First-principles data

Ba3Sr2Ir (C2/c) / r2SCAN+rVV10 / mean atomic volume 50 A^3/atom
KLiSi2O5 (P21) / r²SCAN / mean atomic volume 13 A^3/atom; vs experiment: volume 12.99 Å³/atom (150 K, diffraction)
LaMnNP (P4/nmm), +1.5% biaxial strain in the (001) plane / PBEsol / mean atomic volume 15 A^3/atom
Cu2ZnSnSe3S (Cm) / r²SCAN / mean atomic volume 22 A^3/atom
Au4Ag4Ge (I4/mmm) / MACE-MPA-0 (machine-learned potential) / mean atomic volume 18 A^3/atom
tetragonal scheelite bismuth vanadate, +1.5% isotropic strain within the (110) plane / r2SCAN+rVV10 / mean atomic volume 13 A^3/atom; vs experiment: unstrained BiVO4 (Pbcn): volume 13.44 Å³/atom (diffraction)
Li2(UO2)3(P2O7)2 (P-1) / r²SCAN / mean atomic volume 14 A^3/atom
Rb3KMn2Cl9 (P-3m1) / r2SCAN+U+rVV10 / mean atomic volume 28 A^3/atom
YAu3Zn2 (Cmmm) / r²SCAN / mean atomic volume 19 A^3/atom
face-centered cubic titanium / PET-OMAD-S (machine-learned potential) / mean atomic volume 17 A^3/atom; vs experiment: Ti (P63/mmc): volume 17.66 Å³/atom (diffraction)
Ti2Mo2C3 (C2/m) / r²SCAN / mean atomic volume 11 A^3/atom
Ca2GaGe3 (Cm) / r²SCAN / mean atomic volume 22 A^3/atom
Cu6Ni2O7 (Fm-3m) / r²SCAN / mean atomic volume 10 A^3/atom
TaPd12Zn3 (P4/mmm) / r²SCAN / mean atomic volume 15 A^3/atom
MoCu3Si8P12 (P1) / r²SCAN / mean atomic volume 18 A^3/atom
Ti5Au (Cmmm) / r2SCAN+SOC / mean atomic volume 17 A^3/atom
MgZn2Al (Cmcm) / r²SCAN / mean atomic volume 17 A^3/atom
Zr2N (Pnnm) / PET-MAD-S 1.6 (machine-learned potential) / mean atomic volume 16 A^3/atom
SmNi2B2 (C2/c) / r²SCAN / mean atomic volume 12 A^3/atom
Rb2PbSe2O8 (R-3m) / LDA / mean atomic volume 15 A^3/atom
GdPt (Pnma) / r2SCAN+D4 / mean atomic volume 22 A^3/atom; vs experiment: volume 22.25 Å³/atom (diffraction)
Ta4Cr3RuN4 (I4mm) / PET-OMat-S (machine-learned potential) / mean atomic volume 11 A^3/atom
Sn2Ta3SbO12 (P1) / PBEsol / mean atomic volume 13 A^3/atom
Cd3Mg2SSe4 (R3m) / r²SCAN / mean atomic volume 27 A^3/atom